Calculated properties

- Mg2Cu2Ge in C2/c, no. 15: r²SCAN average volume per atom 16 Å3/atom
- Zr3Nb2MoN6 in P3m1, no. 156: GGA-PBEsol average volume per atom 11 Å3/atom
- LaGaSe2 in Pm, no. 6: GGA-PBEsol average volume per atom 24 Å3/atom
- MnPtBr6 in R-3: HISS average volume per atom 26 Å3/atom
- W3Ge in P4/nmm, no. 129: r²SCAN average volume per atom 16 Å3/atom
- rutile IrO2: r²SCAN average volume per atom 11 Å3/atom [experimental value: volume 10.68 Å³/atom (diffraction)]
- CuRhO3 in Cmmm: r2SCAN+U average volume per atom 10 Å3/atom
- ordered Cs1.5K0.5AgP in Pm, no. 6: r²SCAN average volume per atom 34 Å3/atom
- β-PbO, -1% (100) biaxial strain: DFT-LDA average volume per atom 18 Å3/atom [experimental value: unstrained PbO (Pbcm): volume 19.08 Å³/atom (diffraction)]
- CuSiO3 in Pmma, no. 51, +1% (001) biaxial strain: SevenNet-0+D3(BJ) (machine-learned potential) (remark: not the ground state) average volume per atom 11 Å3/atom [experimental value: unstrained CuSiO3 (R-3): volume 15.50 Å³/atom (diffraction)]
- Sc2CrNi9 in P4/mmm, no. 123: r²SCAN average volume per atom 12 Å3/atom
- C9H13Cl2N3O4PtS in P-1, no. 2: r2SCAN+rVV10 average volume per atom 11 Å3/atom
- La5Mg2Sn in I4/mmm, no. 139: r²SCAN average volume per atom 32 Å3/atom
- SrMg3SiN4 in I41/a, no. 88: PBE+D3 average volume per atom 12 Å3/atom [experimental value: volume 12.40 Å³/atom (293 K, diffraction)]
- Pd10InHgSe2 in I4/mmm, no. 139, -2% (001) biaxial strain: GGA-PBEsol average volume per atom 16 Å3/atom
- YScAl4 in F-43m, no. 216: N12 average volume per atom 19 Å3/atom
- ordered Cd0.25Hg0.25Zn0.5S in R3m, no. 160, -3% uniaxial deformation along [11-20]: GGA-PBEsol average volume per atom 22 Å3/atom
- PtCu2Au in Fm-3m, no. 225: r²SCAN average volume per atom 14 Å3/atom
- ordered HfMo0.5W0.5O5 in Pm, no. 6, -0.5% (001) biaxial strain: r²SCAN average volume per atom 13 Å3/atom
- CdZn2O3 in Cc, no. 9: r2SCANh average volume per atom 13 Å3/atom
- Rb3SbO3Se in R3c, no. 161: r2SCAN+rVV10 average volume per atom 26 Å3/atom
- Y5Ir4Ge10 in P4/mbm, no. 127: r²SCAN average volume per atom 19 Å3/atom
- BaCF in C2/m: r²SCAN average volume per atom 22 Å3/atom
- YTaN2 in Pnma, no. 62: r²SCAN average volume per atom 13 Å3/atom